The (010) facet of Al2Ga2InAs5 (Cm) (6.2 Å film) was studied in PBE+D3(BJ) (remark: doubtful: it includes the strain energy of another functional's geometry), where its γ_surf equals 0.8 J/m2.
NaGaO2 (I-42d) was studied in DFT-HSE06, where its volume equals 13 Å3/atom. Experimentally, NaGaO2 (Pna21) has a volume of 13.12 Å³/atom (diffraction).
Si3B4O12 (Cm) was studied in DFT-r2SCAN, where its D_calc equals 1.21 g/cm^3, its energy above the lowest-energy combination of other phases equals 37 meV per atom and its cohesive energy equals 6.57 eV per atom.
Within r²SCAN+D4, HgAg2GeSe4 (Pmn21) is found to have a ΔEf of -0.2 eV per atom.
MoTi3B2 (Amm2) was studied in DFT-r2SCAN (remark: the magnetic order is undecided), where its magnetic moment equals 0.1 μB per atom.
CdLi4Sb2 (Pmn21) was studied in r²SCAN+rVV10, where its volume equals 20 Å3/atom.
Within DFT-r2SCAN, rocksalt CdO (+1.5% biaxial strain in the (111) plane) is found to have a lowest Γ-point phonon frequency excluding acoustic modes (imaginary reported as negative) of 245.3 cm⁻¹.
half-Heusler SnPtTh was studied in DFT-r2SCAN, where its ε(0) equals 24.
Within DFT-PBE, the (0001) facet of Rh11La3Ba3 (P3m1) is found to have a γ_surf of 0.2 J/m2.
Within r²SCAN+U, Li3Mn2NbO6 (C2/m) is found to have a largest local moment of 4.21 μB, a magnetisation μ0M of 0.00 T and an energetic preference for ferromagnetism over the lowest-lying alternative ordering of -30 meV per magnetic atom.
ordered Al0.25Ga0.75P (P-43m) was studied in PET-OMAD-S (machine-learned potential), where its Hill shear modulus equals 44.45 GPa, its isotropic Young's modulus in the Voigt–Reuss–Hill (VRH) scheme equals 112.4 GPa, its Γ-point frequency of the computational cell's topmost phonon branch equals 420.0 cm⁻¹, its mixing energy relative to GaP and AlP in the F-43m structure equals 2.855 meV per atom, its Poisson's ratio νH in the Hill approximation equals 0.265 and its empirical Vickers hardness estimate equals 6.711 GPa.
ordered Hf0.5Ti0.5S3 (Pm) was studied in HSE06+D3, where its volume equals 18 Å3/atom.